1. BaGa$_{2}$ZrO$_{6}$ (P4/mmm): GGA-PBE (remark: doubtful: it includes the strain energy of another functional's geometry) ΔH$_{f}$ -2.17 eV atom⁻¹
2. CuGa$_{2}$Ge$_{2}$P$_{5}$ (C2), temperature: 300: Boltzmann equation in PET-MAD, on a structure that the potential relaxed and DFT didn't direction-averaged lattice thermal conductivity at room temperature from the phonon BTE with a machine-learning interatomic potential 33.60 W/mK, highest principal lattice thermal conductivity at room temperature from the Peierls–Boltzmann equation with a machine-learned force field 35.30 W/mK, lattice thermal conductivity along the least conductive direction at room temperature (BTE, machine-learned potential) 32.41 W/mK, highest-to-lowest directional ratio of lattice thermal conductivity κ$_{l}$ at room temperature obtained by solving the BTE with a machine learning potential (MLP) 1.09, average isotopically pure lattice thermal conductivity at room temperature (BTE, machine-learning potential) 35.19 W/mK, mean relative phonon linewidth at room temperature (BTE, machine-learning potential) 0.8 %
3. OsSe$_{2}$ (P4$_{2}$/mnm): GGA-PBE (remark: doubtful: it includes the strain energy of another functional's geometry) ΔH$_{f}$ 0.07 eV atom⁻¹ [lab value: OsSe2 (Pa-3): formation enthalpy = -120.1 kJ/mol (298.15 K)]
4. CuBC4N4 (P-43m): r²SCAN ε$_{s}$ 3.3
5. Zr$_{3}$TiN$_{4}$ (Pm$\bar{3}$m): GGA-PBEsol theoretical density 6.95 g/cm3, electronic density of states at the Fermi level N(E$_{F}$) 0.38 per eV per atom
6. D022 NbPd3 (I4/mmm), +3.6% shear strain between [001] and [110]: BLYP density of electronic states g(E) within roughly 0.2 eV on either side of the Fermi level 0.499 states/eV per atom, Fermi velocity averaged over the Fermi surface 4.546 10⁵ m/s
7. Sr$_{3}$La (Pm$\bar{3}$m): GGA-PBEsol ΔH$_{f}$ 0.19 eV atom⁻¹
8. RaPb$_{4}$WO$_{8}$ (P2/c): r²SCAN theoretical density 7.57 g/cm3, formation energy with respect to competing phases 57 meV per atom, energy of cohesion 4.97 eV atom⁻¹
9. Ba$_{2}$MgMoN$_{4}$ (I$\bar{4}$): r²SCAN theoretical density 5.38 g/cm3, formation energy with respect to competing phases 75 meV per atom, energy of cohesion 4.80 eV atom⁻¹
10. Cs2NaInF6 (Fm-3m): GGA-PBEsol average volume per atom 17.5 A^3/atom [lab value: volume = 17.65 Å³/atom (diffraction)]
11. NaTlO$_{2}$ (R$\bar{3}$m), under an applied pressure of 3 GPa: GGA-PBEsol lattice constant a 3.340 angstrom, cell length c 16.19 angstrom, theoretical density 8.259 g/cm3, mean NN distance 2.324 angstrom, minimum first-shell distance around O 2.292 angstrom, longest O bond length in the first coordination shell 2.418 angstrom [lab value: NaTlO2 (α-NaFeO2 type, R-3m) at ambient pressure: a = 3.35, c = 16.5 Å]
12. Cu2BrCl (P-4m2): GGA-PBE average volume per atom 21.7 A^3/atom
13. CaGaN (P4/nmm): GGA-PBEsol lowest principal resistivity ρ$_{min}$ at room temperature (phonon scattering only) 9.71 micro-ohm cm, ratio of the resistivity along the least conductive direction to that along the most conductive 6.41, ρ$_{ph}$(77 K) from Ziman's resistivity formula 2.14 micro-ohm cm, phonon-limited TCR at room temperature 0.38 % per K, τ$_{Drude}$(300 K) 20.8 fs, DFT-PBEsol intraband plasma frequency 4.18 eV
14. TiVSiGe (Cmm2): GGA-PBEsol lowest optical-branch frequency at the BZ center (negative for an imaginary mode) 21.90 cm-1
15. CsIF4 (I4/mcm): HSE average volume per atom 24.9 A^3/atom
16. Rb$_{2}$LiLuF$_{6}$ (Fm$\bar{3}$m): r2SCAN0 theoretical lowest direct bandgap 10.51 eV, theoretical density 5.17 g/cm3, formation energy with respect to competing phases 20 meV per atom
17. beta-cristobalite SiO$_{2}$ (I$\bar{4}$2d), uniaxial [001] strain of -1%: GGA-PBEsol average lateral strain 0.322 %
18. BaZnAs$_{2}$ (Imm2): r²SCAN ΔH$_{f}$ -0.87 eV atom⁻¹
19. Li2MgPb3 (Cmmm): r2SCAN, for the best-conducting or the mean polarisation lowest plasmon energy for the most conductive or the average polarisation 3.16 eV
20. InCuGa2O4 (P-6m2): MACE-MPA-0 (machine-learned potential) polycrystalline shear modulus in the Voigt-Reuss-Hill approximation 55.44 GPa, polycrystalline Young's modulus (Hill) 145.1 GPa, c$_{11}$ 217.1 GPa, c$_{12}$ 87.69 GPa, c$_{13}$ 53.88 GPa, c$_{33}$ 319.2 GPa
21. K4CO4 (I-4): r²SCAN theoretical density 2.65 g/cm3, formation energy with respect to competing phases 187 meV per atom, energy of cohesion 3.96 eV atom⁻¹
22. AlSb (F$\bar{4}$3m), (110) surface, 6.6 Å thick: HSE06@PBE theoretical direct gap E$_{g}$,dir 1.069 eV [lab value: bulk AlSb (zincblende, F-43m): smallest direct gap = 2.22 eV]
23. LiI·H$_{2}$O (Pmma): r²SCAN r2SCAN high-frequency relative permittivity 3.15
24. Li$_{2}$MnSn (Fm$\bar{3}$m): GGA-PBE total magnetic moment per atom 0.00 Bohr magnetons per atom
25. TlTaB$_{2}$O$_{6}$ (Pmn2$_{1}$): r²SCAN ε$_{s}$ 17.1
26. BiTaBr$_{2}$F$_{6}$ (C2): r2SCAN+rVV10 theoretical density 5.95 g/cm3, formation energy with respect to competing phases 23 meV per atom
27. CdPbS$_{2}$ (P3m1), at the lattice parameters of CdHgS$_{2}$: GGA-PBEsol theoretical energy gap 0.35 eV
28. D022 VAl3 (I4/mmm): DFT-LDA Fermi velocity averaged over the Fermi surface 2.113 10⁵ m/s
29. Al$_{2}$AsSb (P$\bar{4}$m2): GGA-PBEsol lattice constant a 4.190 angstrom, cell length c 5.926 angstrom, theoretical density 4.001 g/cm3, mean NN distance 2.534 angstrom, minimum first-shell distance around As 2.501 angstrom, longest As bond length in the first coordination shell 2.501 angstrom
30. MgPd$_{4}$Ga$_{3}$ (Im$\bar{3}$m): r²SCAN total magnetic moment per atom 0.00 Bohr magnetons per atom
31. AlRuO4 (C2/m): r²SCAN theoretical density 5.47 g/cm3, formation energy with respect to competing phases 27 meV per atom, energy of cohesion 5.51 eV atom⁻¹
32. BAlN2 (Pmc21): GGA-PBEsol CBM effective mass 0.69 m_0